Experimental results

- BN (P63/mmc, Z = 2, diffraction): conventional cell volume (experimental) 36.17 Å³